Simulation summary

NbIr3 (space group Pm-3m) by PBEsol -> lowest ω_opt(Γ) (< 0 if imaginary) 139.6 cm⁻¹, electron-phonon coupling strength λ 0.216, conduction-electron mean free path at 300 K 19.13 nm
Cr2F3Cl3 (space group R3), sheet, 1 layer by rev-vdW-DF2 -> energy of cleavage 0.20 J/m2
ordered Hf0.5Ti0.5N (space group P-6m2, #187) by PBEsol -> mean atomic volume 10.4 Å^3/atom
HfZn2Ge (space group P4/mmm, #123) by PET-OMat-S (machine-learned potential) -> lowest ω_opt(Γ) (< 0 if imaginary) 84.99 cm⁻¹
rock-salt BaSe (space group Fm-3m), at 6 GPa by GLLB-SC -> conduction-band effective mass 0.39 m₀
AuAgLi2 (space group Fm-3m, #225), cell parameters taken from AuAgZn2 by vdW-DF-cx -> bulk modulus B_0 58 GPa
Ag3Pb (space group Pm-3m, #221) by PBEsol -> bulk modulus B_0 87 GPa
Sr2NiRhO6 (space group I4/m) by r2SCAN+U -> mass density 5.98 g/cm3
SiCO4 (space group C2221, #20), substitutional N impurity at the O site (N_O) (site 1 of 2), 12.5% N substitution by PBE -> total magnetic moment per cell 1 μB, maximum local spin moment 0.555 μB
NaYSe2 (space group R-3m, #166) by PBEsol -> bulk modulus B_0 41 GPa
K2Pd3S4 (space group Fmmm, #69) by r²SCAN -> mass density 4.12 g/cm3, energy relative to competing phases -31 meV per atom, E_coh per atom 3.71 eV atom⁻¹
Yb2Si2O7 (space group C2/m) by r²SCAN -> maximum magnetic moment on an individual atom 0.95 μB
NaMgF3 (space group R3c) by r2SCAN+U -> net magnetic moment μ 0.00 Bohr magnetons per atom
ZrSiC2 (space group R3m, #160) by PBEsol -> lowest ω_opt(Γ) (< 0 if imaginary) 128.4 cm⁻¹
WRe5B2 (space group Amm2, #38) by r²SCAN -> mass density 18.96 g/cm3, energy relative to competing phases 6 meV per atom, E_coh per atom 7.49 eV atom⁻¹, density of states at the Fermi level 0.53 per eV per atom
rock salt sodium fluoride by PBEsol -> mean atomic volume 12.4 Å^3/atom [observed: volume 12.44 Å³/atom (303 K, diffraction)]
SnS, doped with 10^19.95 cm⁻³ Na, grown at 700 °C with anion share 1 and 10^−4 bar of hydrogen, annealed at 350 °C by HSE (33% exact exchange) defect energies in mass action (remark: hydrogen from H2 or its compound with the anion, whichever gives it the lower chemical potential; in holes, at the solubility limit) -> base-10 logarithm of the doping limit per cm³ 20.23
MgZnPI (space group Pna21, #33) by r²SCAN -> calculated E_gap 3.33 eV
LuAg2 (space group I4/mmm, #139) by PET-OMAD-S (machine-learned potential) -> bulk modulus B_0 89 GPa
LiInSi (space group F-43m) by r²SCAN -> mass density 4.117 g/cm3, mean distance to the closest neighbouring atom 2.697 Å, a-axis length 6.230 Å, mean distance between the indium site and the 4 closest atoms 2.697 Å
ordered Rb0.5Li1.5Pt3 (space group P-62m, #189) by PBE -> mass density 10.76 g/cm3, energy relative to competing phases -42 meV per atom, E_coh per atom 4.36 eV atom⁻¹, density of states at the Fermi level 0.32 per eV per atom
NaAcS2 (space group R-3m) by r2SCAN+rVV10 -> net magnetic moment μ 0.00 Bohr magnetons per atom
NaLiZr2S5 (space group C2/m) by r2SCAN+rVV10 -> mean atomic volume 21.3 Å^3/atom
ReB2-type tungsten diboride by r²SCAN -> ΔE_f -0.36 eV atom⁻¹